Simulation summary

1. FeB-type manganese monoboride (MnB), under biaxial strain of +1% in the (100) plane: PBEsol+DMFT electronic specific-heat coefficient γ 21.84 mJ/(mol K²) [observed: unstrained MnB (Pnma): Sommerfeld coefficient = 5.48 mJ/(mol K²)]
2. Fe2Ni in Immm, +2% biaxial strain in the (010) plane, other dimensions held: PBEsol+DMFT electronic specific-heat coefficient γ 47.94 mJ/(mol K²)
3. Co5 Mo1 in No. 65: PBEsol+DMFT electronic specific-heat coefficient γ 49.212 mJ/(mol K²)
4. (100) Ga1 Rh1 Sr1 surface in No. 129, 8.7 Å thick film: PBEsol+DMFT electronic specific-heat coefficient γ 3.732 mJ/(mol K²)
5. Fe3 Ti13 in No. 38: PBEsol+DMFT (remark: doubtful: the cells may differ in a second way, such as a distortion that only some of them made, so their differences needn't come from the stated change) electronic specific-heat coefficient γ 48.56 mJ/(mol K²)
6. columbium carbide (NbC) in No. 194: PBEsol+DMFT electronic specific-heat coefficient γ 2.318 mJ/(mol K²) [observed: NbC (Fm-3m): Sommerfeld coefficient = 3 mJ/(mol K²) (from the normal state's heat capacity, on a pressed powder)]
7. Co2 Ir1 Ti3 in No. 123: PBEsol+DMFT electronic specific-heat coefficient γ 24.378 mJ/(mol K²)
8. Ir4 Ru1 Si5 in No. 65: PBEsol+DMFT electronic specific-heat coefficient γ 7.73 mJ/(mol K²)
9. Nb1 Ni1 Si1 in No. 44: PBEsol+DMFT electronic specific-heat coefficient γ 3.636 mJ/(mol K²)
10. Ta5Fe in P4/mmm, (110) surface, 6.7 Å film: PBEsol+DMFT electronic specific-heat coefficient γ 23.928 mJ/(mol K²)
11. Co2 Ga4 Mn1 in No. 123: PBEsol+DMFT electronic specific-heat coefficient γ 38.115 mJ/(mol K²)
12. vanadium metal (V) in No. 229: PBEsol+DMFT electronic specific-heat coefficient γ 5.583 mJ/(mol K²) [observed: Sommerfeld coefficient = 9.26 mJ/(mol K²) (low-temperature calorimetry)]
13. Y2FeC in Immm, -1% biaxial strain in the (001) plane: PBEsol+DMFT electronic specific-heat coefficient γ 12.804 mJ/(mol K²)
14. divanadium hydride (V2H) in No. 21: PBEsol+DMFT electronic specific-heat coefficient γ 6.525 mJ/(mol K²) [observed: VH0.5 (alloy): Sommerfeld coefficient = 4.54 mJ/(mol K²)]
15. rock-salt vanadium(III) nitride (VN), 16 GPa: PBEsol+DMFT electronic specific-heat coefficient γ 5.298 mJ/(mol K²) [observed: VN (B1, Fm-3m) at ambient pressure: Sommerfeld coefficient = 8.6 mJ/(mol K²) (low-temperature specific heat)]
16. (110) N2 V1 Zr2 surface in No. 12, 12.3 Å thick film: PBEsol+DMFT electronic specific-heat coefficient γ 8.820 mJ/(mol K²)
17. (11-20) Co1 Ni1 Ru2 surface in No. 187, 5.2 Å thick film: PBEsol+DMFT electronic specific-heat coefficient γ 41.56 mJ/(mol K²)
18. SrNiSi in P4/nmm: PBEsol+DMFT electronic specific-heat coefficient γ 4.647 mJ/(mol K²)
19. Ag8 Ni1 in No. 139: PBEsol+DMFT electronic specific-heat coefficient γ 10.872 mJ/(mol K²)
20. (001) Ni1 Pd2 surface in No. 71, 12.2 Å thick film: PBEsol+DMFT electronic specific-heat coefficient γ 27.798 mJ/(mol K²)
21. (100) Mo1 Ta3 surface in No. 12, 4.6 Å thick film: PBEsol+DMFT electronic specific-heat coefficient γ 13.904 mJ/(mol K²)
22. Co2 Cu1 Ir2 Ru2 in No. 6: PBEsol+DMFT electronic specific-heat coefficient γ 57.876 mJ/(mol K²)
23. Hf1 Mo1 Se4 in No. 164: PBEsol+DMFT electronic specific-heat coefficient γ 3.498 mJ/(mol K²)
24. Ge2 Pt7 V1 in No. 139: PBEsol+DMFT electronic specific-heat coefficient γ 26.56 mJ/(mol K²)